Calculated properties

Crystal; Symmetry; Case; experiment; Functional; Remark; Formation energy [eV/atom]
InScAu₂Si₂; P6̄m2, hexagonal; -; -; OFR2; -; -0.42
Hf₃NiO; Cmcm, orthorhombic; -; -; GGA-PBEsol; -; -1.34
RhCu₂Al₄; Cmmm, orthorhombic; -; -; r²SCAN; -; -0.53
Ir₂AgZn₉; P4/mmm, tetragonal; -; -; r²SCAN; -; -0.17
Sr₂Ca₂Co₃FeO₁₂; Pm, monoclinic; -; -; r2SCAN+U; -; -1.96
Heusler Pd₂ZrAl; -; on the r2SCAN structure; -; RPA; from hcp Zr; -0.83
MoGa₄; Im3̄m, cubic; -; -; r²SCAN; -; -0.17
Ca₂IrZn₆; P3̄m1, trigonal; -; -; optB88-vdW; -; -0.35
BaSr₂Ag₂Sn₂; R3̄m, rhombohedral; -; -; r²SCAN; -; -0.55
Li₃PrSe₃; R3̄, rhombohedral; -; -; r²SCAN; -; -1.69
TlAgTe2; I-4m2; -; formation enthalpy = -62.1 kJ/mol (298 K, EMF); OFR2; -; -0.03
Ba₂PtGe; Amm2, orthorhombic; -; -; r²SCAN; -; -0.79
RuCuP; F4̄3m, cubic; -; -; SCAN; doubtful: it includes the strain energy of another functional's geometry; -0.27
Ca₄Ru₆O₁₉; I23, cubic; no spin; -; r²SCAN; -; -1.67
Mg2GaAl9; P4/mmm; -; -; r²SCAN; -; 0.03
Au2In2Se3S; C2; -; -; r2SCAN+rVV10; -; -0.40
Ta₂Rh₃; Fdd2, orthorhombic; -; -; r²SCAN; -; -0.52
InIrO₄; P2₁/c, monoclinic; -; -; r²SCAN; -; -1.22
MgCr₂HfS₆; R3, rhombohedral; -; -; r²SCAN; -; -1.32
Ag2Cd3Br8; R-3m; -; -; r2SCAN+rVV10; -; -0.82
Ta₂W₄Mo; R3̄m, rhombohedral; -; -; PET-MAD-S 1.6 (machine-learned potential); -; -0.10
BaAlGa₂Si; I4mm, tetragonal; -; -; TM; -; -0.37
LiLu2AgMg8S12; C2; -; -; r²SCAN; -; -1.71
YInSnTe₃; P3m1, trigonal; -; -; r2SCAN+rVV10; -; -0.84